Calculated properties

Formula, Space group, System, Theory, Remark, Mean atomic volume [Å³ per atom], experiment
orthorhombic GeS, "Pnma, #62", -, rev-vdW-DF2, -, 21, volume 20.48 Å³/atom (diffraction)
Cs2U4Nb4O23, Cm, -, DFT-r2SCAN, -, 17, -
FeB-type MnB, -, uniaxial [010] strain of +1.5%, PET-OMat-S (machine-learned potential), -, 8, "unstrained MnB (Pnma): volume 8.59 Å³/atom (300 K, diffraction)"
β-GeS₂, "P2₁/c, #14", -, revTPSS, it relaxed far from the starting structure, 35, volume 25.78 Å³/atom (diffraction)